DFT results

La3Pd4Zn4 (Immm) / DFT-PBEsol / calculated band gap: 0.0 eV
BiCuSeO (P4/nmm) / DFT-r2SCAN / calculated band gap: 0.6 eV; vs measured: band gap 0.8 eV (ZrCuSiAs type)
BaY2Se3 (P-3m1) / DFT-HSE06 / calculated band gap: 0.0 eV
TlBa2TaO6 (I4/m) / DFT-HSE06 / calculated band gap: 3.8 eV
double perovskite lanthanum zinc titanate / DFT-r2SCAN / calculated band gap: 3.4 eV; vs measured: band gap 3.9 eV (powder, diffuse reflectance)
zinc(II) oxide (P3m1) / B3PW91 / calculated band gap: 2.7 eV; vs measured: ZnO (phase not stated): band gap 3.4 eV (Zn-excess phosphor)
AgZn3GaS5 (P1) / DFT-HSE06 / calculated band gap: 2.9 eV
BaZnGa (P-6m2) / DFT-HSE06 / calculated band gap: 0.0 eV
In3Sb2As (I4/mmm) / AM05 / calculated band gap: 0.0 eV
SrNb2O4 (Pbcm) / DFT-HSE06 / calculated band gap: 1.9 eV
Sr3HfRuO7 (I4mm) / DFT-HSE06 / calculated band gap: 0.0 eV
orthorhombic tin(II) sulfide (Pnma), (010) plane strained biaxially by -3.6% / B1WC / calculated band gap: 1.5 eV; vs measured: unstrained SnS (orthorhombic, Pnma): band gap 1.1 eV (approximate)
vanadyl difluoride (C2) / r²SCAN+U / calculated band gap: 1.3 eV
titanium(II) sulfide (I4_1md) / DFT-HSE06 / calculated band gap: 0.1 eV
NaLiSrSiO4 (I-4) / evGW0@r²SCAN / calculated band gap: 7.5 eV
K2CeMgSe4 (P2/m) / DFT-HSE06 / calculated band gap: 1.9 eV
SnGeSi4C4 (Cm) / DFT-HSE06 / calculated band gap: 0.0 eV
HfPtMn (I4mm) / DFT-HSE06 / calculated band gap: 0.0 eV
BaLa2S4 (I-42d) / DFT-HSE06 / calculated band gap: 3.0 eV
LaCu3Al4O12 (Im-3) / DFT-HSE06 / calculated band gap: 2.8 eV
sulphur (P3_221) / r²SCAN0 / calculated band gap: 4.2 eV; vs measured: S (native sulfur, Fddd): band gap 2.6 eV (approximate)
MnPt6Cu (Fm-3m) / DFT-r2SCAN / calculated band gap: 0.0 eV
NaP5 (Pnma) / DFT-HSE06 / calculated band gap: 2.1 eV
TaSn3Se8 (P2/m) / r²SCAN+D3(BJ) / calculated band gap: 0.0 eV
ScCuHfSe4 (Imma) / DFT-HSE06 / calculated band gap: 0.6 eV
Bi3Sb2Se (Immm) / optB88-vdW / calculated band gap: 0.0 eV
Ni2PdPt9 (P4/mmm) / DFT-HSE06 / calculated band gap: 0.0 eV
SnGe3Se3Te (Pm), (001) plane strained biaxially by +2.4% / PBE0@PBE / calculated band gap: 1.8 eV
AlB2N2P (I-4m2), -1.5% uniaxial strain parallel to [110] / DFT-r2SCAN / calculated band gap: 1.4 eV
AuSnBi (R-3m) / DFT-HSE06 / calculated band gap: 0.0 eV
HfSnO4 (P21/m) / DFT-HSE06 / calculated band gap: 4.6 eV
TiNb5C3 (R3) / DFT (LDA) / calculated band gap: 0.0 eV